Li2SnTe3 (space group Cc) was studied in HSE06, where its formation enthalpy equals -0.68 eV/atom.
Ba2Sr2Y2Cu6O13 (space group Fmm2) was studied in r2SCAN+U, where its formation enthalpy equals -2.14 eV/atom.
Within RPA@PBEsol, NiMn2W (space group P4/mmm) (remark: doubtful: it includes the strain energy of another functional's geometry) is found to have a formation enthalpy of 0.07 eV/atom.
Within r2SCAN, La2Ba2Se5 (space group Cmce) is found to have a formation enthalpy of -2.37 eV/atom.
Within r2SCAN, Au5Rb (space group P6/mmm) is found to have a formation enthalpy of -0.21 eV/atom.
Within vdW-DF-cx, IrSr3 (space group Pnma) is found to have a formation enthalpy of -0.15 eV/atom.
HgCu2Sr2O2Se2 (space group I4/mmm) was studied in LDA, where its formation enthalpy equals -1.40 eV/atom.
ZrAuZn2 (space group P4/mmm) was studied in PET-OMAD-S (machine-learned potential), where its formation enthalpy equals -0.31 eV/atom.
Within r2SCAN+rVV10, Rb2PoAt6 (space group I4/m) is found to have a formation enthalpy of -0.78 eV/atom.
CdAu2SiSe2STe (space group Cm) was studied in r2SCAN, where its formation enthalpy equals -0.28 eV/atom.
Within PBE0, α-CoI2 (space group P-3m1) is found to have a formation enthalpy of -0.62 eV/atom. In the lab, it shows a formation enthalpy of -88.7 kJ/mol (298 K).
AlGa4Ni3Y2 (space group P-4m2) was studied in r2SCAN, where its formation enthalpy equals -0.62 eV/atom.
Within OFR2, Pb7Si2C3 (space group P3m1) (remark: doubtful: it includes the strain energy of another functional's geometry) is found to have a formation enthalpy of 0.69 eV/atom.
Within BEEF-vdW, auricupride (AuCu3) is found to have a formation enthalpy of -0.03 eV/atom. When AuCu3 (Pm-3m) is measured, the formation enthalpy is -29 kJ/mol (320 K).
Within HSE06, Ga2Ge3O9 (space group Cm) is found to have a formation enthalpy of -1.76 eV/atom.
Within MACE-MPA-0 (machine-learned potential), RhV5Si2 (space group P-4m2) is found to have a formation enthalpy of -0.52 eV/atom.
Within r2SCAN, Ca8Rh3Ag2 (space group Cmmm) is found to have a formation enthalpy of -0.26 eV/atom.
vanadium(V) oxyfluoride (space group Cm) was studied in r2SCAN+rVV10, where its formation enthalpy equals -2.88 eV/atom.
Zr3WOs3Si2 (space group P-62m) was studied in r2SCAN, where its formation enthalpy equals -0.65 eV/atom.
cubic antiperovskite SnBa3N was studied in optB88-vdW, where its formation enthalpy equals -0.67 eV/atom.
Within LAK, CuCrO2 (space group R-3m) is found to have a formation enthalpy of -1.89 eV/atom. In the lab, CuCrO2 (R-3m) shows a formation enthalpy of -670.8 kJ/mol (delafossite 3R, powder, 298 K, third-law analysis of literature emf data with measured heat capacity).
Within r2SCAN+U, alpha-manganese(II) sulfate is found to have a formation enthalpy of -1.85 eV/atom. In experiments on it, the formation enthalpy is -1.8402 eV/atom (298 K).
Within BLYP, Y2IrIn (space group P4/mmm) (remark: doubtful: it includes the strain energy of another functional's geometry) is found to have a formation enthalpy of -0.74 eV/atom.
Within r2SCAN, Y2Si2S7 (space group C2/m) is found to have a formation enthalpy of -1.37 eV/atom.